{"formula": "orthorhombic FeIn₃Sc₁₂", "sg": "Cmmm, No. 65", "xc": "DFT (r2SCAN)", "formation energy [eV per atom]": -0.23}
{"formula": "orthorhombic Ga₂GePd₈", "sg": "Immm, No. 71", "xc": "DFT (r2SCAN)", "mean Bader basin volume (Pd) [Å³]": 16.2, "mean Bader basin volume (Ga) [Å³]": 11.4, "mean Bader basin volume (Ge) [Å³]": 13.1}
{"formula": "LaPtH5", "sg": "C2/c", "xc": "DFT (r2SCAN)", "permittivity at 633 nm (ε1)": 5.8, "permittivity at 633 nm (ε2)": 4.7}
{"formula": "tetragonal MnSb₂Sc", "sg": "P4/nmm, No. 129", "xc": "DFT (r2SCAN)", "magnetic moment [μB per atom]": 0.00}
{"formula": "Ba6N3ClF2", "sg": "P-3m1", "xc": "r2SCAN+rVV10", "volume [Å³ per atom]": 24.0}
{"formula": "tetragonal AgBiNa₂S₄", "sg": "I4̄, No. 82", "xc": "DFT (PBEsol)", "remark": "doubtful: it relaxed to a cell whose proportions differ from the given one's by over 8%", "electron effective mass [electron masses]": 0.19}
{"formula": "orthorhombic La₃Pd₃Zn₈", "sg": "Immm, No. 71", "xc": "DFT (r2SCAN)", "formation energy [eV per atom]": -0.53}
{"formula": "K2Hg(CN)4", "sg": "Fd-3m", "xc": "r2SCANh", "formation energy [eV per atom]": -0.01, "experimental value": "formation enthalpy = -32.2 kJ/mol"}
{"formula": "hcp Tl", "xc": "DFT (PBE)", "isotropic shear modulus [GPa]": 6.16, "isotropic Young's modulus [GPa]": 17.2, "isotropic Poisson's ratio": 0.394, "elastic constant C11 [GPa]": 32.1, "elastic constant C12 [GPa]": 24.5, "elastic constant C13 [GPa]": 21.4, "experimental value": "shear modulus = 2.7 GPa, Young's modulus = 8.1 GPa (hexagonal), Poisson's ratio = 0.45 (α-Tl, hcp), C11 = 40.8 GPa (single crystal, 300 K), C12 = 35.4 GPa (alpha, hcp, single crystal, 295 K, adiabatic), C13 = 29 GPa (single crystal, 300 K)"}
{"formula": "NbCo6Ga5", "sg": "Cmmm", "xc": "DFT (r2SCAN)", "largest spin moment within a sphere [μB]": 1.00}
{"formula": "orthorhombic ordered Hg₀.₂₅Zn₀.₇₅S", "sg": "Pmn2₁, No. 31", "case": "electron transport", "xc": "HSE06 + SOC", "Seebeck coefficient at 300 K (doping 1e+18 per cm³) [μV/K]": -282, "Seebeck coefficient at 300 K (doping 1e+19 per cm³) [μV/K]": -113, "Seebeck coefficient at 300 K (doping 1e+20 per cm³) [μV/K]": -29}
{"formula": "monoclinic Ga₂I₈Mn", "sg": "C2/m, No. 12", "xc": "r2SCAN+U+rVV10 shifted to the HSE06 gap", "refractive index at long wavelengths": 2.12, "electronic permittivity": 4.50, "refractive index at 589 nm": 2.22, "birefringence at long wavelengths": 0.104, "birefringence at 589 nm": 0.128, "Abbe number": 13}
{"formula": "orthorhombic MoPtRhV", "sg": "Pmmm, No. 47", "xc": "DFT (r2SCAN)", "states at the Fermi level [per eV per atom]": 0.52}
{"formula": "cubic Br₆NbV", "sg": "Fm3̄m, No. 225", "xc": "DFT (PBEsol)", "magnetic moment [μB per atom]": 0.24}
{"formula": "pyrochlore Er₂O₇Ru₂", "xc": "PBEsol+U", "electronic permittivity": 7.17, "ionic permittivity": 12.8, "refractive index": 2.68, "birefringence": 0.000, "reflectance below the gap": 0.208, "electronic polarisability [Å³ per formula unit]": 20.4}
{"formula": "orthorhombic Au₂CuGa₂", "sg": "Fmm2, No. 42", "xc": "DFT (r2SCAN)", "density of states within about 0.4 eV of the Fermi level [states/eV per atom]": 0.292}
{"formula": "SrP5", "sg": "Pnma", "xc": "DFT (r2SCAN)", "interband ε2 (0.5 eV)": 5.2, "interband ε2 (0.75 eV)": 4.7, "interband ε2 (1 eV)": 11, "interband ε2 (1.25 eV)": 9.5, "interband ε2 (1.5 eV)": 8.4, "interband ε2 (2 eV)": 10}
{"formula": "film of ZnS(110) [F4̄3m] on TiO₂(101) [I4₁/amd]", "xc": "r2SCAN+rVV10 with HSE06 band edges", "valence offset (film less substrate) [eV]": 2.08, "conduction offset (film less substrate) [eV]": 1.89}
{"formula": "tetragonal Cu₂MgSe₄Si", "sg": "I4̄2m, No. 121", "xc": "DFT (r2SCAN)", "strongest Raman line [cm-1]": 214, "strongest Raman line percent of area": 49, "strongest Raman line efficiency [×10⁻⁹ per cm per sr]": 4800, "total Raman efficiency [×10⁻⁹ per cm per sr]": 9700, "mean electronic permittivity": 7.19}
{"formula": "SrSnₓTi₁₋ₓO₃ (x = 0.5)/SrZrₓSn₁₋ₓO₃ (x = 0.25) heterojunction on a (001) KSbO₃ substrate", "xc": "a dielectric-dependent hybrid + SOC", "remark": "this method failed a lab check: barrier for electrons", "electron barrier from the first layer into the second [eV]": 0.0536}
{"formula": "RbNa2CuO2", "sg": "I4/mmm", "case": "on the lattice of CsNa2CuO2", "xc": "DFT (r2SCAN)", "lowest optical phonon at the zone centre (negative if imaginary) [cm⁻¹]": -27.52, "mean electronic relative permittivity": 3.275, "long-wavelength refractive index (mean over directions)": 1.810, "birefringence (extraordinary less ordinary index)": 0.018}
{"formula": "film of Cr(100) [Im3̄m] on ZrSe₃(001) [P2₁/m]", "xc": "r2SCAN+rVV10", "remark": "this method failed a lab check: work of separation", "work of separation [J/m²]": 1.89}
{"formula": "trigonal CrO₆RuTl", "sg": "P312, No. 149", "xc": "DFT (r2SCAN)", "volume [Å³ per atom]": 11.7}
{"formula": "monoclinic BW", "sg": "C2/c, No. 15", "case": "Pb incorporated on the W sublattice, 1 in 14", "xc": "DFT-LDA", "remark": "doubtful: it includes the strain energy of another functional's geometry", "substitution energy [eV]": 7.26}
{"formula": "monoclinic Ca₂O₇Ta₂", "sg": "C2/m, No. 12", "case": "Nd incorporated on the Ca sublattice", "xc": "r2SCAN with HSE06 band edges", "zero phonon line (hole capture at charge 0) [eV]": 5.07, "relaxation energy (hole capture at charge 0) [eV]": 1.06, "mean phonon energy (hole capture at charge 0) [meV]": 79, "lower bound on the Huang Rhys factor (hole capture at charge 0)": 13.5, "classical barrier to nonradiative capture (hole capture at charge 0) [eV]": 3.79, "emission peak if radiative (hole capture at charge 0) [eV]": 4.01}
{"formula": "Pb2CdI6", "sg": "P-31m", "xc": "r2SCAN+D3(BJ)", "remark": "without LO-TO splitting", "highest zone-center phonon [cm⁻¹]": 120}
{"formula": "orthorhombic La₃LuSe₆", "sg": "Pnnm, No. 58", "case": "on the r2SCAN+rVV10 structure", "xc": "HSE06 with spin-orbit coupling", "calculated least direct gap [eV]": 0.92, "experimental value": "band gap = 1.26 eV (powder, diffuse reflectance)"}
{"formula": "hexagonal GePtSrZn₃", "sg": "P6̄m2, No. 187", "xc": "DFT (r2SCAN)", "magnetic moment [μB per atom]": 0.00}
{"formula": "hexagonal IrLa₆Sb₂", "sg": "P6̄2m, No. 189", "case": "Mössbauer hyperfine parameters of 121Sb", "xc": "r2SCAN+rVV10", "isomer shift against InSb (Sb) [mm/s]": 1.28}
{"formula": "PdCd", "sg": "Pm-3m", "xc": "DFT (r2SCAN)", "remark": "doubtful", "mean Fermi velocity [10⁵ m/s]": 8.364}
{"formula": "rhombohedral RbCmO₂", "sg": "R3̄m, No. 166", "xc": "DFT (r2SCAN)", "mean Bader basin volume (Rb) [Å³]": 24.0, "mean Bader basin volume (Cm) [Å³]": 18.0, "mean Bader basin volume (O) [Å³]": 15.8}
{"formula": "trigonal C₆Mo₂Si₃V", "sg": "P3m1, No. 156", "xc": "DFT (r2SCAN)", "formation energy [eV per atom]": 0.09}